- hexagonal diamond Si (space group P6_3/mmc, #194), under biaxial strain of +3% in the (0001) plane: DFT (r2SCAN) energy relative to the unstrained cell 25.88 meV/atom, mean in-plane stress, positive in tension 6.529 GPa
- tetragonal PdO (space group P42/mmc), at 5 GPa: DFT (PBEsol) change in volume -2.657 %
- PbFCl-type SrIF: r2SCAN+rVV10 hole self-trapping energy 0.38 eV, depth of the self-trapped hole's level 1.73 eV
- Cs2Zn3SnP4 (space group Cm): HSEsol net magnetic moment 0.0 μB/atom
- MgIn2SiP4 (space group I-42m, #121): r2SCAN, of the electrons alone, at long wavelengths refractive index 2.936, birefringence 0.042
- FeAg (space group P4/mmm): DFT (r2SCAN) density of states within about 0.4 eV of the Fermi level 0.654 states/eV per atom, spin polarisation near the Fermi level -61.52 %, largest spin moment on one atom 3.045 μB
- W2MoS5Te (space group Cm), sheet, 2 layers: PBE+D3(BJ) cleavage energy 0.6 J/m2
- zinc-blende CdSe (space group F-43m, #216), under biaxial strain of -0.8% in the (001) plane: Stillinger-Weber (force field) volume 27 Å³/atom; vs measured: unstrained CdSe (P63mc): volume 28.05 Å³/atom (diffraction)